DFT results

We ran r2SCAN+U on Rb2TlPuCl6 [P21/c] and found that its valence band edge splitting ΔE_v between spin channels is 1.16 eV and its onset of opposite-spin states above the bottom of the conduction band is 1.61 eV.
When triclinic Zn2Cr3O8 (zinc chromium oxide) [P-1] is calculated with r2SCAN+U, the B/G is 2.80, the longitudinal wave speed c_L is 6.89 km s⁻¹, the shear wave velocity is 3.39 km s⁻¹, the mean acoustic wave velocity is 3.81 km s⁻¹, the Debye temperature is 516 K and the κ_min is 1.6 W m⁻¹ K⁻¹.
We ran DFT (r2SCAN) on monoclinic NaYMgWO6 [P21] and found that its first moment of the normalized sodium partial phonon density of states is 192 1/cm, its first moment of the normalized yttrium partial phonon density of states is 185 1/cm, its first moment of the normalized magnesium partial phonon density of states is 331 1/cm, its first moment of the normalized tungsten partial phonon density of states is 198 1/cm and its first moment of the normalized oxygen partial phonon density of states is 451 1/cm.
We ran revTPSS on tetragonal CuGa2PS2 [I-4m2] (uniaxial [001] strain of +4.5%, laterally clamped) and found that its electron effective mass is 0.11 mₑ.
When orthorhombic vanadium arsenide [Cmcm] is calculated with DFT (r2SCAN), the average volume per atom is 16 A^3/atom.
When PbTaS2 [P63/mmc] is calculated with hybrid DFT (HSE06), the computed E_gap is 0.0 eV. Experiment gives it a band gap of 0 eV (a metal, no gap).
We ran DFT (r2SCAN) on orthorhombic Sc3CoCu intermetallic [Fmmm] and found that its average Bader volume of Sc is 12.7 Å3, its average Bader volume of Co is 25.6 Å3 and its average Bader volume of Cu is 25.9 Å3.
When the (2 2 1) facet of cubic LiMgPd2 intermetallic [Fm-3m] is calculated with DFT (r2SCAN), the surface energy σ is 1.4 J/m².
When Cu2HgSnTeSe3 [Cm] is calculated with r2SCAN+rVV10, the average volume per atom is 26 A^3/atom.
We ran DFT (r2SCAN) on tetragonal TiNbWAl intermetallic [I-4m2] and found that its a-axis lattice constant is 4.527 Å, its lattice constant c is 6.406 Å, its theoretical density is 8.893 g/cm^3, its mean NN distance is 2.773 Å and its mean Nb–neighbor distance (8 nearest neighbors) is 2.773 Å.
When Fe2NiAl [F-43m] is calculated with DFT (r2SCAN), the real part of the dielectric constant at a wavelength of 633 nm is -1.8 and the imaginary dielectric function ε_2(633 nm) is 21.
We ran DFT (r2SCAN) on full-Heusler FeCo2Al and found that its average volume per atom is 11 A^3/atom.